First-principles data

formula & symmetry & system & measured & method & remark & result \\
\hline
terbium gallium telluride (Tb₃GaTe₂) & #12 & temperature: 300 & - & HSE06 & without scattering by electrons; metallic, and in good metals electrons carry most of the heat; the lattice part leaves out scattering by electrons, so may be too high & maximum directional lattice thermal conductivity κ_lat at T = 300 K (BTE with HSE06 force constants) 9.15 W m-1 K-1; average lattice thermal conductivity without isotope scattering at 300 K from the Boltzmann transport equation using HSE06 8.46 W m-1 K-1; phonon thermal conductivity along a at 300 K from the BTE with HSE06 force constants 9.07 W m-1 K-1; b-axis lattice thermal conductivity at 300 K (HSE06, phonon BTE) 7.73 W m-1 K-1; phonon thermal conductivity along c at 300 K from Boltzmann transport calculations with the HSE06 hybrid functional 8.56 W m-1 K-1 \\
hafnium tin oxide (HfSnO₄) & #65 & temperature: 300 & - & HSE06 & - & maximum directional lattice thermal conductivity κ_lat at T = 300 K (BTE with HSE06 force constants) 48.54 W m-1 K-1; average lattice thermal conductivity without isotope scattering at 300 K from the Boltzmann transport equation using HSE06 34.57 W m-1 K-1; four-phonon scattering fraction for heat-carrying phonons at 300 K (BTE, HSE06) 3.4 %; phonon mean free path at 50% cumulative lattice thermal conductivity at 300 K (BTE, HSE06) 78.1 nm; phonon thermal conductivity along a at 300 K from the BTE with HSE06 force constants 27.89 W m-1 K-1; b-axis lattice thermal conductivity at 300 K (HSE06, phonon BTE) 25.34 W m-1 K-1 \\
perovskite ScCrO₃ & - & temperature: 300 & - & HSE06 & without scattering by spins & maximum directional lattice thermal conductivity κ_lat at T = 300 K (BTE with HSE06 force constants) 6.60 W m-1 K-1; average lattice thermal conductivity without isotope scattering at 300 K from the Boltzmann transport equation using HSE06 5.73 W m-1 K-1; phonon thermal conductivity along a at 300 K from the BTE with HSE06 force constants 6.60 W m-1 K-1; b-axis lattice thermal conductivity at 300 K (HSE06, phonon BTE) 5.38 W m-1 K-1; phonon thermal conductivity along c at 300 K from Boltzmann transport calculations with the HSE06 hybrid functional 5.10 W m-1 K-1 \\
ScIn(BO3)2 & R-3 & temperature: 300 & - & HSE06 & - & maximum directional lattice thermal conductivity κ_lat at T = 300 K (BTE with HSE06 force constants) 14.03 W m-1 K-1; average lattice thermal conductivity without isotope scattering at 300 K from the Boltzmann transport equation using HSE06 13.52 W m-1 K-1; four-phonon scattering fraction for heat-carrying phonons at 300 K (BTE, HSE06) 3.7 %; phonon mean free path at 50% cumulative lattice thermal conductivity at 300 K (BTE, HSE06) 51.6 nm; phonon thermal conductivity along a at 300 K from the BTE with HSE06 force constants 14.03 W m-1 K-1; b-axis lattice thermal conductivity at 300 K (HSE06, phonon BTE) 14.03 W m-1 K-1 \\
MgAl₂SiAs₄ & #121 & temperature: 300 & - & HSE06 & - & maximum directional lattice thermal conductivity κ_lat at T = 300 K (BTE with HSE06 force constants) 36.10 W m-1 K-1; average lattice thermal conductivity without isotope scattering at 300 K from the Boltzmann transport equation using HSE06 35.80 W m-1 K-1; four-phonon scattering fraction for heat-carrying phonons at 300 K (BTE, HSE06) 10.7 %; phonon mean free path at 50% cumulative lattice thermal conductivity at 300 K (BTE, HSE06) 343.8 nm; phonon thermal conductivity along a at 300 K from the BTE with HSE06 force constants 35.24 W m-1 K-1; b-axis lattice thermal conductivity at 300 K (HSE06, phonon BTE) 35.24 W m-1 K-1 \\
LiBa₃CeMgCd₄As₇ & #160 & - & - & HSE06 & - & maximum directional lattice thermal conductivity κ_lat at T = 300 K (BTE with HSE06 force constants) 3.10 W m-1 K-1 \\
beta-Si3N4 & P63/m & temperature: 300 & thermal conductivity 69 W/(m K) (in the basal plane, 300 K) & HSE06 & - & maximum directional lattice thermal conductivity κ_lat at T = 300 K (BTE with HSE06 force constants) 317.00 W m-1 K-1; average lattice thermal conductivity without isotope scattering at 300 K from the Boltzmann transport equation using HSE06 204.00 W m-1 K-1; four-phonon scattering fraction for heat-carrying phonons at 300 K (BTE, HSE06) 1.8 %; phonon mean free path at 50% cumulative lattice thermal conductivity at 300 K (BTE, HSE06) 230.7 nm; phonon thermal conductivity along a at 300 K from the BTE with HSE06 force constants 132.34 W m-1 K-1; b-axis lattice thermal conductivity at 300 K (HSE06, phonon BTE) 132.34 W m-1 K-1 \\
CoAs2O6 & P-31m & temperature: 300 & - & HSE06 & without scattering by spins & maximum directional lattice thermal conductivity κ_lat at T = 300 K (BTE with HSE06 force constants) 23.49 W m-1 K-1; average lattice thermal conductivity without isotope scattering at 300 K from the Boltzmann transport equation using HSE06 19.25 W m-1 K-1; phonon thermal conductivity along a at 300 K from the BTE with HSE06 force constants 23.49 W m-1 K-1; b-axis lattice thermal conductivity at 300 K (HSE06, phonon BTE) 23.49 W m-1 K-1; phonon thermal conductivity along c at 300 K from Boltzmann transport calculations with the HSE06 hybrid functional 10.69 W m-1 K-1 \\
strontium magnesium oxide (SrMg₂O₃) & #71 & - & - & HSE06 & - & maximum directional lattice thermal conductivity κ_lat at T = 300 K (BTE with HSE06 force constants) 12.64 W m-1 K-1 \\